First-principles data

hexagonal Sc4Al3 in P6/mmm by PET-OMat-S (machine-learned potential) => C44 31.52 GPa, Poisson's ratio from the Hill-averaged bulk and shear moduli 0.269, isotropic aggregate VP 6.089 km/s, transverse elastic wave velocity in the polycrystal 3.424 km/s, Debye temperature from elastic constants 414.4 K
tetragonal SrAgTeF in P4/nmm by r2SCAN + spin-orbit coupling => energy separation of the spin-split valence bands 0.00 meV, VB spin-splitting coefficient α 0.00 eV Å, spin splitting of the conduction band 0.00 meV, spin-splitting coefficient α for conduction electrons 0.00 eV Å
rhombohedral Ag3SnTe3 in R-3 by r2SCAN+rVV10 => Ag 4d projected DOS at the Fermi level (states/eV per Ag atom) 0.063, Sn 5s projected DOS at the Fermi level (states/eV per Sn atom) 0.22, Sn 5p projected DOS at the Fermi level (states/eV per Sn atom) 0.045, Te 5s projected DOS at the Fermi level (states/eV per Te atom) 0.004, Te 5p projected DOS at the Fermi level (states/eV per Te atom) 0.39
Al6Ge5 in R-3c, holes by HSE06 + spin-orbit coupling => Seebeck coefficient at 600 K and a carrier concentration of 1e+18 cm⁻³ 533 uV/K, Seebeck coefficient at 600 K and a carrier concentration of 1e+19 cm⁻³ 344 uV/K, Seebeck coefficient at 600 K and a carrier concentration of 1e+20 cm⁻³ 182 uV/K, Seebeck coefficient at 600 K and a carrier concentration of 1e+21 cm⁻³ 105 uV/K
tetragonal EuBi2O4Br in P4/mmm, (001) slab, outermost layer a half layer of Br, subsurface Bi by r²SCAN => surface energy σ 0.36 J m⁻²
tetragonal SrVO3 in P4/mbm by HSE06 => largest absolute integrated magnetization in any V atomic sphere 0.75 Bohr magnetons
cubic V3Co in Pm-3n by r²SCAN => bulk elastic modulus 229 GPa
AlBAs2 in P-4m2 by GW (G0W0 from PBE) => calculated Eg^dir 1.310 eV
orthorhombic Ag3NbSe2S2 in Cmm2, F_S, in the growth that favours it most by r2SCAN+rVV10 with HSE06 band edges => formation energy E_f of the defect with charge +1 for a Fermi level at the top of the valence band 1.18 eV, formation energy E_f of the defect with charge 0 for a Fermi level at the top of the valence band 2.37 eV, formation energy E_f of the defect with charge -1 for a Fermi level at the top of the valence band 3.95 eV
amorphous La–Si–Al–O (23.8 at.% La, 7.7 at.% Si, 6.9 at.% Al and 61.5 at.% O) by r²SCAN (remark: a learned potential made the glass) => form. energy -3.461 eV/atom
orthorhombic ErOsB2 in Pnma by r²SCAN => 5d orbital population per Er atom (occupied states) 2.2, erbium 5d band centre (filled states only, Fermi level at zero) -3.21 eV, 5d orbital population per Os atom (occupied states) 6.8, osmium 5d band centre (filled states only, Fermi level at zero) -3.26 eV, 2p orbital population per B atom (occupied states) 2.5, boron 2p band centre (filled states only, Fermi level at zero) -4.42 eV
amorphous ZrTiOx (Zr:Ti = 95:5) by r2SCAN+rVV10 (remark: a learned potential made the glass) => κ_min (Cahill-Pohl, 300 K) 1.1 W/mK, Cahill-Pohl minimum thermal conductivity at high temperature 1.3 W/mK, longitudinal speed of sound 6.19 km/s, vT 3.17 km/s
Cu2MgSnTe4 in I-42m by r2SCAN+rVV10 => G 19 GPa, Young modulus 51 GPa
cubic Y2O3 in Ia-3, Ge on Y's site next to Zr on Y's site by HSE06 (remark: shallow levels aren't counted) => upper limit of the stable charge-state range 2 e, minimum stable charge -2 e
cubic Na12Li4Al4GeTe12 in I23 by r2SCAN with the gap of HSE06, with independent particles => film k at 248 nm 1.63, film refractive index at 248 nm 2.68
tetragonal Cu2MgSnSe4 in P-42m by HSE06 => calculated bandgap 0.46 eV
galena (PbS), +1% biaxial strain in the (111) plane by LDA => mean atomic volume 25.2 Å³/atom; vs experiment: unstrained PbS (Fm-3m): volume 25.86 Å³/atom (120 K, diffraction)
rhombohedral Zr2Ir3Si in R-3m by r²SCAN => reflectivity (450 nm) 49 %, reflectivity (550 nm) 54 %, reflectivity (633 nm) 54 %, reflectivity (650 nm) 54 %
tetragonal Y2ScAgO in P4/mmm by r²SCAN => Y 4d projected DOS at the Fermi level (states/eV per Y atom) 1.13, Sc 3d projected DOS at the Fermi level (states/eV per Sc atom) 1.23, Ag 4d projected DOS at the Fermi level (states/eV per Ag atom) 0.13, O 2p projected DOS at the Fermi level (states/eV per O atom) 0.024
corundum (Al2O3), Cl_O-Y_Al complex by HSE06 (remark: the host may rearrange around Cl_O–Y_Al(-1); shallow levels aren't counted) => minimum stable charge -1 e
molybdenum phosphide (10-10) (P-6m2) on a zinc fluoride (100) (P4_2/mnm) substrate, coincidence cell 4 by r2SCAN+rVV10 => d_min (film–substrate) 2.74 angstrom, interfacial dipole shift -1.13 eV
SrSeO4 in P21/c by HSEsol => unit-cell edge length a 6.819 angstrom, b-axis lattice constant 7.291 angstrom, length of lattice vector c 8.570 angstrom, interaxial angle β 126.88 degrees; vs experiment: b = 7.34 Å (single crystal, single-crystal X-ray diffraction, on the paper's own axes)
trigonal CoSbAsO6 in P-31c by r2SCAN+U => energy above the convex hull 55 meV/atom, volumetric mass density 6.03 g/cm3, E_form (SOC) -1.478 eV/atom
Cu3Al in P4/mmm by r²SCAN => unscreened free-electron (Drude) plasma energy 8.44 eV, lowest-energy plasmon 15.29 eV, localized surface plasmon resonance quality factor −ε1/ε2 at 633 nm 2.5, solar absorptance of an opaque sample 22 %, luminous transmittance of a 10 nm thick film 48 %, spectral extent of optical hyperbolicity 0.00 eV
orthorhombic ZrP2 in Pnma by r²SCAN => spin polarization of the current (negative for minority spin) 0.00 %, smallest principal plasma frequency 1.58 eV, maximum plasma frequency over all directions 2.58 eV, resistivity × mean free path (ρλ) 54.0 10⁻¹⁶ Ω m², (ρλ)_min (best transport axis) 39.1 10⁻¹⁶ Ω m², ρλ along the worst axis 96.8 10⁻¹⁶ Ω m²
monoclinic W2Ni3Pt4 in C2/m by r²SCAN => bulk elastic modulus 286 GPa
cubic Zr3Ni6Al2 in Im-3m by r²SCAN => absolute ratio of negative- to positive-Grüneisen mode contributions to thermal expansion at room temperature, calculated with r²SCAN 0.00 %, mean linear thermal expansion coefficient at room temperature within the full quasi-harmonic approximation (r2SCAN) 11.1 10⁻⁶/K, thermal expansion mismatch (r2SCAN mean αL at room temperature vs. 21 × 10⁻⁶/K) 10.5 10⁻⁶/K
Pm-3m Ba3SnO(111) on P63/mmc Co(0001) by r2SCAN+rVV10 => work of separation 2.20 J m⁻², d_min (film–substrate) 2.76 angstrom, contact potential -2.52 eV
RbBi2Br7 in P-1 by r2SCAN+rVV10 and r2SCAN => average longitudinal optical (LO) phonon energy 16 meV
cubic YIr4In in F-43m by vdW-DF-cx (remark: doubtful: it includes the strain energy of another functional's geometry) => formation energy -0.37 eV/atom
zinc-blende BP in F-43m, P_i, in the growth that favours it most by r2SCAN with HSE06 band edges => formation energy E_f of the defect with charge +1 for a Fermi level at the top of the valence band 7.20 eV, formation energy E_f of the defect with charge 0 for a Fermi level at the top of the valence band 7.77 eV, formation energy E_f of the defect with charge -1 for a Fermi level at the top of the valence band 9.02 eV
triclinic Tl2PuI4Br2 in P-1 by r2SCAN+U => energy above the convex hull 50 meV/atom, volumetric mass density 5.77 g/cm3